{"compound": "Cd2MgSe2S", "space_group": "Cmc2_1, No. 36", "method": "r2SCAN meta-GGA", "bulk modulus [GPa]": 54}
{"compound": "a-As50Te30Sb12Sn8", "method": "r2SCAN+rVV10", "remark": "a learned potential made the glass", "harmonic heat capacity (500 K) [J/(g K)]": 0.247, "harmonic heat capacity (600 K) [J/(g K)]": 0.248}
{"compound": "YFeGe2O7", "space_group": "C2/m", "method": "r2SCAN+U", "Neel temperature [K]": 43, "mean field temperature [K]": 71, "Curie Weiss temperature [K]": -75, "magnon bandwidth [meV]": 7.5, "fastest magnon speed [km/s]": 4.8, "slowest magnon speed [km/s]": 1.0}
{"compound": "InCuTe2", "space_group": "I-42d, No. 122", "measured": "volume 29.33 Å³/atom (diffraction)", "method": "r2SCAN+D3", "volume [Å³/atom]": 30}